Computed values

BaPt2GaSi [P4/nmm, No. 129] was studied in DFT (r2SCAN), where its quadrupole coupling size (Ga) equals 6.11 MHz, its highest NQR line (Ga) equals 3.06 MHz, its field gradient Vzz (Si) equals -0.70 ×10²¹ V/m² and its field gradient's asymmetry (Si) equals 0.00. MgRh6As4 [P-6m2, No. 187] was studied in DFT (r2SCAN), where its resistivity at 300 K equals 78.0 μΩ cm. Cd4SiSe6 [Cc, No. 9] was studied in r²SCAN's bands fitted to HSE06's (with spin-orbit coupling), where its band gap of the bands used, in HSE06 with spin-orbit coupling equals 1.73 eV. a Cu3NbTe3Se(11-20) slab [R3m, No. 160] (top layer half a plane of Cu2Te2, then CuNbTeSe) was studied in r²SCAN+rVV10, where its tensile surface stress averaged over directions equals 0.1 N/m. Within DFT (r2SCAN), WPt6In [P4/mmm, No. 123] is found to have a volume of 15.8 Å³ per atom. ZnV2Te4 [I41/amd] was studied in r²SCAN+rVV10, where its quadrupole coupling size (V) equals 6.31 MHz, its highest NQR line (V) equals 1.26 MHz, its field gradient Vzz (Te) equals -8.99 ×10²¹ V/m² and its field gradient's asymmetry (Te) equals 0.89. Measurements on CePdAl3 (orthorhombic, Cmcm) find an ordered moment of 1.672 μB (single crystal, for Ce, 2.4 K, single-crystal neutron diffraction). Within DFT (r2SCAN), tetragonal CePdAl3 is found to have a largest spin moment within a sphere of 0.91 μB. Within DFT (r2SCAN), Ti2Nb5 [I4/mmm, No. 139] is found to have a volume of 17.9 Å³ per atom. Within DFT (r2SCAN), Mg3TiPt4 [P4/mmm, No. 123] is found to have an absorption of a small sphere in water (400 to 700 nm) of 19 μm²/μm³ and an absorption of a small sphere in water (700 to 1350 nm) of 3.7 μm²/μm³. In experiments on HfGe2 (Cmcm), the resistivity is 170 μΩ cm (polycrystal, 293 K, four-probe). Within DFT (r2SCAN), HfGe2 [Cmcm] is found to have a resistivity at 300 K of 26.0 μΩ cm. ScAgZn2 [F-43m] was studied in PBEsol+SOC, where its volume equals 16.2 Å³ per atom. KCoTaSe3 [P21/m] was studied in DFT (r2SCAN), where its sizes of spin moments (with spin-orbit coupling, Co) equals 1.58 μB and its sizes of spin moments (with spin-orbit coupling, Ta) equals 0.31 μB. Fm-3m Al(111) on Pm-3m TmIn3(111) was studied in r²SCAN+rVV10, where its work of separation equals 1.50 J/m², its shortest distance across equals 2.78 Å and its contact potential equals -0.0662 eV. Y6ZnSe5 [C2/m, No. 12] was studied in DFT (r2SCAN), where its lattice constant a equals 7.106 Å, its lattice constant b equals 12.28 Å, its lattice constant c equals 7.088 Å, its density equals 5.657 g/cm³, its mean distance to the nearest neighbour equals 2.840 Å and its β of the conventional cell equals 109.4 °. Zr3SeTe5 [P3m1] (-0.8% biaxial strain in the (0001) plane) was studied in r²SCAN+rVV10, where its density of states within about 0.2 eV of the Fermi level equals 0.223 states/eV per atom. Na6ZnGe2 [C2/m, No. 12] was studied in hybrid DFT (HSE06), where its calculated band gap equals 0.00 eV. Within hybrid DFT (HSE06), Ge2SiO6 [Ibam, No. 72] is found to have a calculated band gap of 5.91 eV. Li4Sr3La5O12 [Pm, No. 6] was studied in r²SCAN+rVV10, where its density equals 5.71 g/cm³, its energy above competing phases equals 46 meV/atom, its cohesive energy equals 5.87 eV/atom and its states at Fermi level equals 0.12 per eV per atom. amorphous Ge32Te68 was studied in r²SCAN+rVV10 (remark: a learned potential made the glass), where its harmonic heat capacity (500 K) equals 0.224 J/(g K) and its harmonic heat capacity (600 K) equals 0.225 J/(g K). Within r²SCAN with HSE06 band edges, C(B) in MgB7 [Imma, No. 74] (8h position, fractional coordinates 0, 0.14, 0.38, optimal growth conditions for forming this defect) is found to have a formation energy with Fermi level at valence band top (charge +1) of -0.73 eV and a formation energy with Fermi level at valence band top (charge 0) of 1.39 eV. Sr3AlP3 [Pnma, No. 62] (600 K) was studied in r²SCAN+rVV10, where its median speed (heat carriers along the best direction) equals 1.6 km/s and its median lifetime (heat carriers along the best direction) equals 3.4 ps. PtRhSe4 [C2/m, No. 12] was studied in r²SCAN+rVV10, where its electrons per atom (filled shells, Pt 5d) equals 8.4, its band centre from the Fermi level (filled shells, Pt 5d) equals -3.99 eV, its electrons per atom (filled shells, Rh 4d) equals 8.0, its band centre from the Fermi level (filled shells, Rh 4d) equals -2.54 eV, its electrons per atom (filled shells, Se 4p) equals 4.2 and its band centre from the Fermi level (filled shells, Se 4p) equals -3.47 eV. In the lab, Cs2AgBiBr6 (Fm-3m) shows a bulk modulus of 27.3 GPa. Within optB88-vdW, Cs2AgBiBr6 [Fm-3m, No. 225] is found to have a bulk modulus of 26 GPa. C17H10BrNO3 [P-1, No. 2] was studied in r²SCAN+rVV10, where its field gradient Vzz (N) equals -10.0 ×10²¹ V/m², its field gradient's asymmetry (N) equals 0.34, its quadrupole coupling size (N) equals 4.95 MHz, its highest NQR line (N) equals 4.13 MHz, its field gradient Vzz (Br) equals 74.5 ×10²¹ V/m² and its field gradient's asymmetry (Br) equals 0.13.